Simulation summary

HSE06 gives LaAgCdSb2 (space group P3m1) (pressure: 3 GPa) a relative change in volume ΔV/V_0 of -4.776 %. r²SCAN+SOC predicts that HgCdS2 (space group P3m1) (remark: The undoped crystal's own electrons and holes change the coefficient by 10 μV/K or more up to 10¹⁸ per cm³ at 600 K and up to 10¹⁹ at 900 K, and the second set's often at heavier doping and lower temperature too. Those values, of which some even have their sign reversed, hang on the gap, and on giving electrons and holes the same relaxation time. r2SCAN usually makes a gap too narrow. HSE06 gives these bands a gap of 1.17 eV) has an intrinsic carrier concentration at 600 K of 6.2e+16 cm⁻³ and an intrinsic carrier concentration at 900 K of 7.9e+17 cm⁻³. r2SCAN gives Hf2Pt3Cu (space group P4mm) a 11 component of the elastic stiffness tensor in Voigt notation of 249 GPa, a 12 component of the elastic stiffness tensor in Voigt notation of 177 GPa, a 13 component of the elastic stiffness tensor in Voigt notation of 139 GPa, a 33 component of the elastic stiffness tensor in Voigt notation of 345 GPa, a 44 component of the elastic stiffness tensor in Voigt notation of 68.8 GPa and a 66 component of the elastic stiffness tensor in Voigt notation of 125 GPa. r²SCAN, with HSE06's ε∞ gives CaLaCrTiO6 (space group Cm) a wavenumber of the highest vibrational mode at the Brillouin zone center with TO–LO splitting of 777 cm-1 and a birefringence in the static limit of 1.267. r²SCAN+U predicts that the (12-32) surface of In3CrF6 (space group R-3) (In-terminated, with F (out of InF2), F, InF (out of InF2), 2 F and F beneath) has a surface energy γ of 0.16 J/m². r2SCAN predicts that CsGaTe2 (space group P4_2/m) has a longitudinal sound velocity v_l (polycrystalline) of 1.732 km/s, a polycrystalline shear wave velocity of 0.927 km/s and a Debye characteristic temperature from elastic data of 80.83 K. r²SCAN+rVV10 gives InSCl (space group P21/c) an average electron effective mass of 0.37 m0. PBEsol gives In2CrTeO8 (space group Cmmm) a frequency of the lowest Γ-point optical mode (negative values denote imaginary frequencies) of 89.30 cm-1. r²SCAN+rVV10 predicts that KMnPaSe4 (space group P2_1/m) has an E above hull of 60 meV atom⁻¹, an atomisation energy per atom of 4.48 eV per atom, a ρ of 5.52 g/cc and a heat of formation with spin-orbit effects included of -1.337 eV per atom. r2SCAN predicts that Gd3CuO6 (space group P-1) has an energy offset ΔE to the next same-spin valence band of 0.12 eV. r2SCAN gives KAg2PSeS3 (space group Cm) an electron effective mass at 16° from the normal to the ab plane of 0.22 m0, an electron m* (∥ b) of 0.23 m0 and an effective mass of electrons at an angle of 16° to the crystallographic a axis of 0.32 m0. r2SCAN predicts that ZnIn2SnO6 (space group R3) has a mean Zn on-site force constant of 122 N/m, a mean In on-site force constant of 266 N/m, a mean Sn on-site force constant of 418 N/m and a mean O on-site force constant of 197 N/m. r2SCAN gives Rh2CdPb3 (space group Fmmm) (remark: without LO-TO splitting) a highest-frequency Γ mode without LO–TO splitting of 170 cm-1. r2SCAN predicts that Y3Mg3RhPt2 (space group P-62m) has a shortest Mg–Rh bond length of 2.70 Å, a shortest Mg–Pt bond length of 2.85 Å and a shortest Y–Rh bond length of 3.00 Å. r²SCAN+D4 gives the (100) surface of Ba2Sr2P2O (space group I4/mmm) (film 12.1 angstroms in thickness) a surface energy γ of 0.91 J/m². RPBE predicts that the (01-12) surface of TmAl2Ge2 (space group P-3m1) has a RPBE molecular adsorption energy of N2 of -0.21 eV. LDA gives zinc-blende beryllium selenide (space group F-43m) (biaxially strained by +1% in the (001) plane) a static relative permittivity of 7.7. r2SCAN gives the (11-1) surface of Li4Ca2MgSi2N6 (space group C2/m) (ending in Li over LiCaN) a surface relaxation Δz of the outer Li atoms (relative to the slab center, outward positive) of -0.21 Å. r2SCAN gives Hf3Ti2Zn3 (space group Immm) a volume magnetization μ_0M of 0.11 T and a DOS spin polarization at E_F of 0.0 %. PET-MAD-S 1.6 (machine-learned potential) gives Ti2ZnN (space group P6_3/mmc) (biaxially strained by +2% in the (0001) plane) an E_strain of 8.929 meV atom⁻¹ and a mean in-plane normal stress in the tension-positive convention of 5.440 GPa. MACE-MPA-0 (machine-learned potential) predicts that CaScCuSe3 (space group P2_1/m) has a mean atomic volume of 22.4 Å^3/atom. r²SCAN with HSE06 band edges predicts that a V_O center in YMo2SbO9 (space group C2/c) (8f (0.08, 0.01, 0.9)) has a trap level E_t − E_v (2+/+) of 2.31 eV, a trap depth E_c − E_t (2+/+) of 1.92 eV, a trap level E_t − E_v (+/0) of 3.53 eV, a trap depth E_c − E_t (+/0) of 0.70 eV, a trap level E_t − E_v (0/-) of 3.70 eV and a trap depth E_c − E_t (0/-) of 0.53 eV. PBEsol predicts that ScTiCo2 (space group Fm-3m) has a frequency of the lowest Γ-point optical mode (negative values denote imaginary frequencies) of 178.5 cm-1. When unstrained CrFeCoGe (F-43m) is measured, the saturation moment per atom is 0.7625 μB (polycrystal, 1.8 K, VSM). SCAN+rVV10 predicts that LiMgPdSn-type CrFeCoGe (biaxially strained by +1.6% in the (001) plane) (remark: doubtful: the cells may be in different spin or electronic states, so their differences needn't come from the stated change) has a magnetic moment per atom of 0.75 μB/atom.